Task: estimate the r²SCAN result for Mg$_{2}$Ag$_{2}$Al (space group C2/c).
Answer: rigidity modulus 31.9 GPa, E 81.4 GPa, negative ratio of transverse to axial strain 0.28, ρ 5.38 g/cm3, bulk modulus (K) 53.7 GPa and Ranganathan–Ostoja-Starzewski anisotropy index 1.5

Task: estimate the r²SCAN result for Sr3Al2Si2 (space group Immm).
Answer: rigidity modulus 34 GPa and E 82 GPa

Q: What does r²SCAN give for Mg$_{16}$MnAl$_{12}$ (space group Cm)?
A: The rigidity modulus is 30.3 GPa, the E is 76.7 GPa, the negative ratio of transverse to axial strain is 0.27, the ρ is 2.27 g/cm3, the bulk modulus (K) is 55.0 GPa and the Ranganathan–Ostoja-Starzewski anisotropy index is 0.28.

Task: estimate the r²SCAN result for Ba$_{2}$Sc$_{2}$Sn$_{2}$O (space group I4/mmm).
Answer: rigidity modulus 29.7 GPa, E 71.9 GPa, negative ratio of transverse to axial strain 0.21, ρ 5.27 g/cm3, bulk modulus (K) 39.2 GPa and Ranganathan–Ostoja-Starzewski anisotropy index 1.4

Task: estimate the r²SCAN result for Hf$_{2}$TiCu (space group P4/mmm).
Answer: rigidity modulus 51.1 GPa, E 134 GPa, negative ratio of transverse to axial strain 0.31, ρ 10.7 g/cm3, bulk modulus (K) 121 GPa and Ranganathan–Ostoja-Starzewski anisotropy index 0.44

Task: estimate the r2SCAN+U result for CrThAsO$_{6}$ (space group P$\bar{3}$1c).
Answer: rigidity modulus 76 GPa and E 203 GPa

Task: estimate the r2SCAN+rVV10 result for ZrSiO$_{4}$ (space group I4$_{1}$/amd).
Answer: rigidity modulus 108 GPa and E 280 GPa
In the lab, it shows a shear modulus of 109.3 GPa (single crystal, 295 K, Voigt-Reuss-Hill average of measured adiabatic elastic constants) and a Young's modulus of 210 GPa (zircon).

Q: What does r²SCAN give for MgV$_{2}$N$_{3}$ (space group P6$_{3}$/mcm)?
A: The rigidity modulus is 199 GPa and the E is 478 GPa.